compound; symmetry; case; functional; result; lab value
AuAsSe; P1, #1; -; DFT-r2SCAN; D(EF) 0.22 per eV per atom; -
Ru2InP; Pmmn; -; DFT-r2SCAN; "electric field gradient Vzz at Ru 6.64 ×10²¹ V/m²; asymmetry parameter η of the Ru EFG tensor 0.30; magnitude of CQ(Ru) 73.8 MHz; highest zero-field quadrupole resonance frequency of the Ru nuclei 21.8 MHz; electric field gradient Vzz at In -15.1 ×10²¹ V/m²; asymmetry parameter η of the In EFG tensor 0.53"; -
In6Pd5Rh; Cmmm, #65; -; DFT-r2SCAN; "reflection dip wavelength λ_dip 570 nm; R at the reflectance dip 35 %"; -
ZnMg2CdS4; P3m1, #156; -; DFT-PBEsol; me* 0.21 m₀; -
CuFeNb6; I4/mmm, #139; -; DFT-r2SCAN; heat of formation 0.09 eV per atom; -
Pt39Ag26F; R3; no spin; DFT-r2SCAN; heat of formation -0.03 eV per atom; -
OsOCl2; Immm, #71; 2D sheet, 1 layer; r2SCAN+D3(BJ); energy of cleavage 0.28 J/m²; -
infinite-layer SrCuO2; P4/mmm; +3.6% uniaxial strain along [110]; DFT-PBEsol; room-temperature resistivity 13.2 micro-ohm cm; -
C8H16N6NiO4; P2_1/c, #14; -; r2SCAN+rVV10; "ΔE_hull 186 meV/atom; cohesive energy (E_coh) 4.45 eV per atom; mass per unit volume 1.79 g/cm³"; -
SnPtPdSc; F-43m, #216; -; DFT-r2SCAN; "reflection dip wavelength λ_dip 460 nm; R at the reflectance dip 33 %"; -
AlWS4; C2/m, #12; -; DFT-r2SCAN; "mass per unit volume 4.939 g/cm³; mean nearest-neighbor separation 2.317 angstrom; lattice parameter along the a axis 11.12 angstrom; lattice constant b 6.769 angstrom; cell parameter along the c axis 6.109 angstrom; β angle of the conventional unit cell 97.33 deg"; -
rhombohedral CdCN2(01-12)/cubic PbSe(110); -; -; r2SCAN+rVV10 with HSE06 band edges; barrier height for holes going from CdCN2 to PbSe -1.10 eV; -
Ga2Ir6CoMn2Ge; Immm, #71; -; DFT-r2SCAN; "G-modulus 100 GPa; Young's modulus 263 GPa"; -
ferroelectric LiTaO3; R3c; -; DFT-r2SCAN; "ΔE_hull 0.0 meV/atom; cohesive energy (E_coh) 6.56 eV per atom; mass per unit volume 7.45 g/cm³; heat of formation with spin-orbit effects included -2.943 eV per atom"; density = 7.45 g/cm³ (trigonal, single crystal, 298 K), formation enthalpy = -2.935 eV/atom (rhombohedral, powder, 298 K, oxide melt solution calorimetry with thermochemical cycle)
Cs3K3MnBr8; R-3m; -; r2SCAN+U+rVV10; "effective DOS Nv (T = 300 K) 9.9e+20 cm⁻³; VB1–VB2 splitting in the spin channel of the VBM 0.00 eV; ΔE to VB top of opposite spin 0.55 eV"; -
Ta4MoRh; P4/mmm; -; DFT-r2SCAN; "elastic stiffness constant C11 328 GPa; elastic stiffness constant C12 217 GPa; elastic stiffness constant C13 177 GPa; elastic stiffness constant C33 325 GPa; elastic stiffness constant C44 86.9 GPa; elastic stiffness constant C66 84.6 GPa"; -
Ta7Li3O19; P6_3/m, #176; -; DFT-r2SCAN; cohesive energy including spin-orbit coupling 6.79 eV per atom; -
AgMn2Br6; P-31m; -; r2SCAN+U+rVV10; heat of formation -0.91 eV per atom; -
PbNaRbCl6; P312, #149; -; r2SCAN+rVV10; "electron occupation of the 4p subshell per rubidium atom 6.0; normalized first moment of the occupied Rb 4p projected density of states about the VBM -8.07 eV; electron occupation of the 6s subshell per lead atom 1.3; normalized first moment of the occupied Pb 6s projected density of states about the VBM -7.37 eV; electron occupation of the 6p subshell per lead atom 1.6; electron occupation of the 3p subshell per chlorine atom 5.5"; -
CuAlxFe1−xS2 (x = 0.5); I-42d, #122; chemically disordered alloy; DFT-r2SCAN; heat of formation -0.75 eV per atom; -
Tutton salt Rb2Mn(SeO4)2·6H2O; -; -; r2SCAN+U; mean atomic volume 11.9 Å^3/atom; -
BiTb2O2(101) surface; I4/mmm, #139; top layer half a layer of Bi, then O; DFT-r2SCAN; work function 3.95 eV; -
Co3Cr; Pmmn, #59; -; DFT-r2SCAN; "μ_0M_s 0.42 T; Fermi-level spin polarization -33 %"; -
RuCuBiO5; C2/c, #15; -; r2SCAN+U; "magnitude of CQ(Cu) 29.7 MHz; highest zero-field quadrupole resonance frequency of the Cu nuclei 15.6 MHz; electric field gradient Vzz at Ru 5.83 ×10²¹ V/m²; asymmetry parameter η of the Ru EFG tensor 0.32; magnitude of CQ(Ru) 64.9 MHz; highest zero-field quadrupole resonance frequency of the Ru nuclei 19.1 MHz"; -